CuSi2BP4 (space group I-42m, no. 121) by r2SCAN → electronic permittivity by r2SCAN 11.56
cadmium tetraphosphide (space group P2_1/c, no. 14) by r2SCAN → r2SCAN gap without the coupling 0.62 eV; vs measured: band gap 1.15 eV (monoclinic, polycrystal, thermal gap from electrical measurements, resistivity and Hall constant)
NbAuBi (space group I4/mmm, no. 139) by r2SCAN → interband ε2 (0.5 eV) 43, interband ε2 (0.75 eV) 30, interband ε2 (1 eV) 27, interband ε2 (1.25 eV) 21, interband ε2 (1.5 eV) 19, interband ε2 (2 eV) 17
FrFe2Cl6 (space group C2, no. 5) by r2SCAN+U+rVV10 → hole mass (along c) 6.9 m_e
lithium cadmium borate (space group P-1, no. 2) by HSE06 → theoretical band gap 4.26 eV
Ba3Yb4O9 (space group R3, no. 146) by r2SCAN → energy above hull 0.0 meV/atom, cohesive energy 5.71 eV/atom, density 7.94 g/cm³, formation energy with spin-orbit coupling -3.260 eV/atom
Zr6C5 (space group C2/m), on the lattice of Ti6C5 by HSE06 → density of states within about 0.4 eV of the Fermi level 0.172 states/eV per atom
C8H8HoNO9 (space group P-1) by r2SCAN+rVV10 (remark: 4f levels left out) → gap slope with pressure -45.1 meV/GPa, theoretical gap slope with log volume 1.43 eV, theoretical least direct gap slope with log volume 1.38 eV, hydrostatic bulk modulus 31.7 GPa
BaCaCl4 (space group P2/c) by an estimate of Ce³⁺'s light (r2SCAN+U ΔSCF and a learned potential's force constants, scaled to measurement) → estimated energy of Ce³⁺'s 5d-4f emission 3.58 eV
KEuW2O8 (space group C2/c) by r2SCAN → energy above hull 0.0 meV/atom, cohesive energy 6.09 eV/atom, density 7.01 g/cm³, formation energy with spin-orbit coupling -2.616 eV/atom
YAlO2S (space group P4mm) by PBEsol on HSE06 bands+SOC → electron mobility at 300 K (mean over directions) 108.5 cm²/(V s), electron mobility at 300 K (in the basal plane) 85.57 cm²/(V s), electron mobility at 300 K (along c) 154.4 cm²/(V s)
Ca3Hf2NbN6 (space group C2/m) by r2SCAN → interband ε2 (3 eV) 8.5, interband ε2 (5 eV) 4.3
LaLuV2O8 (space group I-4m2, no. 119), SL with (m, n) = (1, 1) by WC (remark: doubtful) → hole mass (harmonic mean over directions) 4.164 m_e
Ca2Ir2In (space group Immm), (001) surface, ending in Ca over Ir2In by r2SCAN → outer atoms move out from slab middle (Ca) -0.17 Å
CoCl2·6H2O (space group C2/m, no. 12) by r2SCAN+U+rVV10 → mean spins with what they induce (Co) 3 μB
Ni2ScTe3 (space group P2_1/m, no. 11) by r2SCAN+rVV10 → electrons per atom (filled shells, Te 5p) 4.4, band centre from the Fermi level (filled shells, Te 5p) -3.09 eV
Cs3NaZn2Sn2 (space group Pm) by HSE06 → theoretical band gap 0.57 eV
Ga2NP (space group R3m, no. 160), +1% strain applied along the [1-100] axis by HISS → theoretical band gap 0.00 eV
CaPbCr2O8 (space group P-3m1) by r2SCAN → mean Bader charge (Ca) 1.67 e, mean Bader charge (Pb) 1.59 e, mean Bader charge (Cr) 2.20 e, mean Bader charge (O) -0.96 e
Ba3Sb2O (space group Pbam, no. 55) by r2SCAN+rVV10 → nearest neighbours (Ba–O) 2.52 Å, nearest neighbours (Sb–Sb) 2.84 Å
Ca2NiTeO6 (space group P2_1/c, no. 14) by HSE06 → sizes of the largest moments within atomic spheres (Ni) 1.73 μB
HfPt6Cu (space group P4/mmm, no. 123), Ni_Cu, 1 out of 4 by HSE06 (remark: doubtful) → substitution energy -0.57 eV
ZrNi4Au (space group F-43m, no. 216) by r2SCAN+rVV10 → density of states within about 0.2 eV of the Fermi level 0.585 states/eV per atom
P-6m2 MoP(10-10) covered by P6_3/mmc AuSn(10-11) by r2SCAN+rVV10 → work of separation 1.68 J/m², shortest distance across 2.47 Å, contact potential -1.08 eV
wurtzite ZnO (space group P63mc), +5.4% shear strain between [1-100] and [11-20] by PBEsol → theoretical band gap 0.66 eV; vs measured: unstrained ZnO (wurtzite, P63mc): band gap 3.2 eV
AcFe3(BO3)4 (space group R32) by r2SCAN+U → sizes of spin moments (with spin-orbit coupling, Fe) 4.01 μB
MgZr12Al3 (space group P4/mmm) by r2SCAN → interband ε2 (3 eV) 16, interband ε2 (5 eV) 5.9
Sn2SiGe2 (space group R3m), +2.4% biaxial strain in the (0001) plane, other dimensions held by TM → density of states within about 0.2 eV of the Fermi level 0.080 states/eV per atom
TaW3S5Te3 (space group P3m1, no. 156), -0.75% isotropic strain within the (0001) plane by r2SCAN+D3(BJ) → strain normal to the (0001) plane 0.287 %
CaPdIn (space group Pnma, no. 62) by r2SCAN → density 6.39 g/cm³, energy above competing phases -26 meV/atom, cohesive energy 3.63 eV/atom, states at Fermi level 0.44 per eV per atom
K2Ce(PO4)2 (space group I41/amd) by r2SCANh → theoretical least direct gap 2.77 eV; vs measured: K2Ce(PO4)2 (P21/c): band gap 2.46 eV (optical absorption)
Sr3As4 (space group Fdd2), (010) surface, ending in SrAs over SrAs2, from the bulk band edges by r2SCAN+rVV10 → surface electron affinity 2.79 eV